Calculated properties

Calculations on HfZn$_2$Si in P4/mmm with HSE06 yield a V/N of 15.7 Å3/atom.

With PBEsol, we obtain for Co$_4$PdZn$_5$ in P2$_1$ a V/N of 12.2 Å3/atom.

Calculations on Cr2InAs3 in P3m1 with r2SCAN+rVV10 yield a V/N of 20.0 Å3/atom.

With r2SCAN, we obtain for ZrTi5Co4 in P4/mmm a V/N of 14.6 Å3/atom.

Calculations on Th3Mn3Fe8B4 in P6/mmm with r2SCAN yield a V/N of 13.3 Å3/atom.

Calculations on Ag$_5$Au$_{12}$Ga$_2$ in C2/m with r2SCAN yield a V/N of 17.6 Å3/atom.

With r2SCAN+rVV10, we obtain for BaUI$_6$ in Cc a V/N of 46.9 Å3/atom.

Calculations on β-MgCl2 in P-3m1 with r2SCAN+D4 yield a V/N of 22.1 Å3/atom. As measured, it has a volume of 22.68 Å³/atom (diffraction).

With r2SCAN, we obtain for PbY$_2$O$_5$ in Pnma a V/N of 14.2 Å3/atom.

With r2SCAN, we obtain for NiNb4Se8 in P63/mmc a V/N of 20.4 Å3/atom.

With SG4, we obtain for MoAlN$_2$ in I4$_1$/amd a V/N of 9.2 Å3/atom.

With r2SCAN, we obtain for Cd$_2$UO$_5$ in C2/c a V/N of 14.6 Å3/atom.

With r2SCAN+rVV10, we obtain for Sr$_2$AgBi$_2$ in C2/m a V/N of 32.0 Å3/atom.

With PBEsol, we obtain for ordered Rb$_{0.5}$Li$_{0.5}$I in Cmcm a V/N of 38.4 Å3/atom.

With HSE06, we obtain for CsK$_2$Cl$_3$ in Immm a V/N of 36.0 Å3/atom.

Calculations on MoCu3 in P3 with r2SCAN yield a V/N of 12.6 Å3/atom.